Computed values

Compound; Space group; Functional; Remark; ΔEf [eV per atom]; experiment
Al₂Cu₁₀Li₅Si₃; No. 12; r²SCAN; -; -0.2; -
Ta₂RbAsS₂; No. 194; r2SCAN+rVV10; -; -1.1; -
Os₃WEr₂; No. 194; GGA-PBE; -; -0.3; -
NaScTe2; Pnma; r²SCAN; -; -1.4; -
CuPt-ordered InSb₀.₅As₀.₅; -; r2SCAN+rVV10; -; -0.3; -
alpha-MgLiP; -; r²SCAN; -; -0.9; -
PdCo₄CeP₃; No. 63; r²SCAN; -; -0.7; -
SO₂Cl₂; No. 43; rev-vdW-DF2; -; -0.8; -
NiO₂H; No. 164; r2SCAN+U; -; -1.0; NiO2H (phase not stated): formation enthalpy -391.2 kJ/mol (298 K)
PdNiF₄; No. 65; r²SCAN; -; -1.8; -
BiGdS₃; No. 161; r2SCAN+rVV10; -; -1.4; -
paracostibite CoSbS; -; r²SCAN; -; -0.4; -
LaSbAs; No. 12; r2SCAN+rVV10; -; -1.2; -
AgSi₂BP₄; No. 82; HSEsol; -; -0.1; -
ZrSi₂N₃; No. 164; LDA; doubtful: it includes the strain energy of another functional's geometry; -1.0; -
BeCsBr₃; No. 71; r2SCAN+rVV10; -; -1.6; -
CoCrCsP₂; No. 119; r²SCAN; -; -0.5; -
low clinoenstatite MgSiO₃; -; r²SCAN; -; -3.1; formation enthalpy -1550 kJ/mol (298 K, Kubaschewski's thermochemical tables)
LiClO₄; No. 82; r²SCAN; -; -0.6; LiClO4 (Pnma): formation enthalpy -381 kJ/mol, or -0.6581 eV/atom (298.15 K)
LiEuH3; Pm-3m; r²SCAN; -; -0.6; -
NaAl2Si2; P-3m1; r2SCAN+rVV10; -; 0.0; -
Ga₃PdMg₂; No. 63; r²SCAN; -; -0.4; -
Zn₅Ni₄Sb₄; No. 215; r²SCAN; -; -0.1; -
VFePb₂O₆; No. 123; r2SCAN+U; -; -1.7; -
MoHfN; No. 156; MACE-MPA-0 (machine-learned potential); -; -0.8; -
CSiGe₂; No. 115; GGA-PBEsol; -; 0.5; -
PtSi₅₃; No. 216; r²SCAN; -; 0.0; -
Pa₂Th₂CsAs₅; No. 166; GGA-PBE; -; -1.0; -
SbGaP₂; No. 160; PET-OMat-S (machine-learned potential); -; 0.0; -
Ag2Ga3Cl13; Cm; r2SCAN+rVV10; -; -1.1; -
AlCo₁₆Fe₆Zr₆; No. 225; r²SCAN; -; -0.2; -
PdMgF₆; No. 148; GGA-PBEsol; -; -2.1; -